Calculated properties

Within HSE06 hybrid DFT, rhombohedral Rb$_{2}$Cu$_{3}$RhF$_{12}$ in R$\bar{3}$m, rhombohedral is found to have a theoretical bandgap energy of 1.36 eV.

triclinic CuRuF$_{6}$ in P$\bar{1}$, triclinic (at 600 K) was studied in r2SCAN meta-GGA, where its κ$_{L}$ equals 2.7 W/(m·K), its isotopically pure κ$_{ph}$ equals 2.7 W/(m·K), its polycrystalline lattice thermal conductivity (100 nm grain size) equals 2.4 W/(m·K), its thermal diffusivity α (lattice only) equals 0.84 mm²/s, its constant-volume heat capacity equals 3.17 MJ/(m³ K) and its heat-capacity-weighted anharmonic linewidth (% of frequency) equals 6.6.

the tetragonal PtPd$_{4}$Ni$_{4}$(110) surface in I4/mmm, tetragonal (11.3 Å film) was studied in r2SCAN meta-GGA, where its WF equals 4.90 eV.

Within HSE06 hybrid DFT, Sr2Pb2CuFeO6 in Pnc2 is found to have a max. atomic moment of 3.92 μ_B, a magnetization of 0.00 T and an energy of the lowest non-ferromagnetic order relative to the ferromagnetic state of -192 meV per magnetic atom.

Within DFT-LDA, rhombohedral TiTa$_{5}$Ge$_{3}$ in R3, rhombohedral (-0.8% biaxial strain in the (0001) plane) is found to have an electronic DOS in a window of about ±0.2 eV centered on the Fermi energy of 0.472 states/eV per atom.

Within r2SCAN+rVV10, triclinic C$_{11}$H$_{10}$Cl$_{2}$N$_{2}$NiO in P$\bar{1}$, triclinic is found to have a principal EFG component V$_{zz}$ at the Ni site of 9.55 ×10²¹ V/m², an electric field gradient asymmetry η at the nickel nucleus of 0.18, an absolute value of the nuclear quadrupole coupling constant of nickel of 37.4 MHz, a position of the highest-frequency peak in the nickel NQR spectrum of 18.8 MHz, a principal EFG component V$_{zz}$ at the O site of 13.3 ×10²¹ V/m² and an electric field gradient asymmetry η at the oxygen nucleus of 0.10.

Within r2SCAN meta-GGA, K2AgPdF6 in Fm-3m is found to have a CIELAB lightness L* of 59, a color coordinate a* of -22, a yellowness (b*) of -13 and a C*$_{ab}$ of 25.

CaRhF6 in P312 was studied in r2SCAN meta-GGA, where its average Ca vibrational frequency ω$_{av}$ equals 212 1/cm, its average Rh vibrational frequency ω$_{av}$ equals 276 1/cm and its average F vibrational frequency ω$_{av}$ equals 286 1/cm.

Within r2SCAN shifted to the HSE06 gap, rhombohedral SmCoH$_{6}$ in R$\bar{3}$m, rhombohedral is found to have a real part of the refractive index at 589 nm with the electric field perpendicular to c of 2.54 and a refractive index n in the crystallographic c direction at λ = 589 nm of 2.62.

delta-aluminum oxyhydroxide in Pmn2$_{1}$, orthorhombic was studied in PBE0, where its lattice parameter a equals 2.829 Å, its unit-cell parameter b equals 4.231 Å and its unit-cell parameter c equals 4.715 Å. When it is measured, a = 2.83 Å (single crystal, 295 K, single-crystal X-ray diffraction, on the paper's own axes).

Within r2SCAN with HSE06 band edges, O$_{\mathrm{i}}$ in orthorhombic GaVO$_{4}$ (gallium vanadate) in Cmcm, orthorhombic (in the growth that favours it most) (remark: further charges may be stable) is found to have a defect formation energy E^f for a mid-gap Fermi level of 3.05 eV.

LaFe2Al3 in Cmcm was studied in r2SCAN meta-GGA, where its principal EFG component V$_{zz}$ at the La site equals -12.3 ×10²¹ V/m², its electric field gradient asymmetry η at the lanthanum nucleus equals 0.48, its absolute value of the nuclear quadrupole coupling constant of lanthanum equals 61.3 MHz, its position of the highest-frequency peak in the lanthanum NQR spectrum equals 12.8 MHz, its principal EFG component V$_{zz}$ at the Fe site equals -5.67 ×10²¹ V/m² and its electric field gradient asymmetry η at the iron nucleus equals 0.50.

Within HSE06 hybrid DFT, brunogeierite (iron orthogermanate) is found to have a theoretical E$_{g}$^dir of 2.18 eV, a calculated density of 5.53 g/cm3 and an E$_{hull}$ (compound itself excluded from the hull) of -26 meV/atom. Measurements on it find an optical gap of 2.3 eV (spinel, single crystal, approximate, optical absorption edge) and a density of 5.51 g/cm³ (spinel, X-ray density, natural brunogeierite).

monoclinic CdZn$_{3}$Se$_{2}$Te$_{2}$ in Pm, monoclinic (-3.6% biaxial strain in the (010) plane) was studied in HSE06 hybrid DFT, where its lowest q = 0 optical phonon frequency ν$_{opt}$ (minus sign if imaginary) equals 38.54 1/cm.

Within r2SCAN+rVV10, the cubic zinc telluride (110)/cubic zinc sulfide (110) interface is found to have a work of separation W$_{sep}$ of 0.17 J/m², a shortest interatomic distance across the interface of 3.57 Å and a dipole potential step across the interface of -0.06 eV.

Within r2SCAN+rVV10, amorphous 51.9ZnO·24.4In$_{2}$O$_{3}$·23.7Ga$_{2}$O$_{3}$ (remark: a learned potential made the glass) is found to have an electronic dielectric constant of 4.11 and a static dielectric constant ε$_{0}$ of 14.1.

Within r2SCAN meta-GGA, orthorhombic TaNb$_{3}$Ga$_{2}$ in Cmmm, orthorhombic is found to have an absorptive part ε$_{2}$ of the interband dielectric function averaged from 800 to 2500 nm of 46.

tetragonal Hf$_{2}$Cu$_{3}$Au in P4mm, tetragonal was studied in r2SCAN meta-GGA, where its Hf 5d partial density of states at the Fermi level per eV per Hf atom equals 0.67, its Cu 3d partial density of states at the Fermi level per eV per Cu atom equals 0.064 and its Au 5d partial density of states at the Fermi level per eV per Au atom equals 0.061.

monoclinic K$_{2}$CeSc$_{2}$S$_{6}$ in C2/m, monoclinic was studied in r2SCAN+rVV10, where its theoretical bandgap energy equals 1.40 eV.

Within r2SCAN meta-GGA, orthorhombic FeAl$_{3}$ (iron trialuminide) in Cmcm, orthorhombic is found to have a Fe–Al nearest-neighbor distance of 2.37 Å.

Within AMSET without the carriers' screening of phonons (r2SCAN's bands fitted to HSE06's, with spin-orbit coupling), rhombohedral CaSb$_{2}$Te$_{4}$ in R$\bar{3}$m, rhombohedral is found to have an AMSET-calculated hole mobility μ$_{h}$ at 600 K of 24 cm²/Vs, a maximum p-type power factor at 600 K from AMSET of 4.1 μW/(cm K²), an AMSET-predicted Seebeck coefficient α at n$_{h}$ = 10¹⁹ cm⁻³ and T = 600 K of 281 uV/K, a peak p-type ZT at 600 K with an assumed lattice thermal conductivity of 0.21, a hole drift mobility along the second-best axis at T = 600 K from AMSET of 31 cm²/Vs and a 1/τ$_{POP}$ (holes, pure crystal, 600 K) of 138.3 per ps.

Within r2SCAN + SOC, tetragonal Y$_{2}$CoPt$_{3}$Si$_{4}$ in P$\bar{4}$m2, tetragonal is found to have a MAE density of 0.76 MJ/m³ and a magnetocrystalline anisotropy (MCA) of 0.79 meV per magnetic atom.

Within r2SCAN+U, almandine (Fe$_{3}$Al$_{2}$Si$_{3}$O$_{12}$) (remark: the magnetic order is undecided) is found to have a max. atomic moment of 3.56 μ_B, a magnetization of 0.00 T and an energy of the lowest non-ferromagnetic order relative to the ferromagnetic state of -2 meV per magnetic atom.

γ-manganese dioxide in C2/m, monoclinic (at 300 K) was studied in r2SCAN+U, where its median group velocity v$_{g}$ of the heat carriers in the direction of maximum thermal conductivity equals 4.0 km/s and its median τ of heat-carrying phonons along the κ$_{max}$ direction equals 15 ps.

the monoclinic K$_{2}$Na$_{2}$IrO$_{4}$(010) surface in P2$_{1}$/c, monoclinic (top layer 2 O, then 2 Na, from the bulk band edges) was studied in r2SCAN meta-GGA, where its surface ionization energy equals 3.67 eV.

Within OFR2, hexagonal LaCuIn in P6$_{3}$/mmc, hexagonal is found to have an electronic DOS in a window of about ±0.2 eV centered on the Fermi energy of 1.007 states/eV per atom.

Within r2SCAN+U+rVV10, monoclinic Fe$_{2}$TcCl$_{8}$ in C2/m, monoclinic is found to have an energy above the convex hull of 101 meV/atom and a calculated density of 2.97 g/cm3.

Within r2SCAN meta-GGA, tetragonal PrFeGe$_{3}$ in I4mm, tetragonal is found to have an imaginary part of the interband dielectric function at 0.5 eV of 36, an imaginary part of the interband dielectric function at 0.75 eV of 35, an imaginary part of the interband dielectric function at 1 eV of 29, an imaginary part of the interband dielectric function at 1.25 eV of 34, an imaginary part of the interband dielectric function at 1.5 eV of 31 and an imaginary part of the interband dielectric function at 2 eV of 26.

tetragonal Zr$_{2}$GeAs$_{3}$ in P$\bar{4}$m2, tetragonal was studied in r2SCAN+rVV10, where its electronic DOS in a window of about ±0.2 eV centered on the Fermi energy equals 0.304 states/eV per atom.

Within r2SCAN meta-GGA, an isolated Zn impurity in tetragonal TiAl$_{3}$ (titanium trialuminide) in I4/mmm, tetragonal (remark: it replaces Al; with a chemical potential of -0.34 eV for the replaced atom) is found to have a ΔH$_{sol}$ (elemental solute reference) of -0.22 eV.

monoclinic Ba$_{5}$In$_{4}$ in C2/m, monoclinic was studied in r2SCAN meta-GGA, where its formation energy from the elements equals -0.50 eV atom⁻¹.

orthorhombic Zr$_{3}$Pt$_{3}$Zn$_{2}$Al in Amm2, orthorhombic was studied in r2SCAN meta-GGA, where its formation energy from the elements equals -0.99 eV atom⁻¹.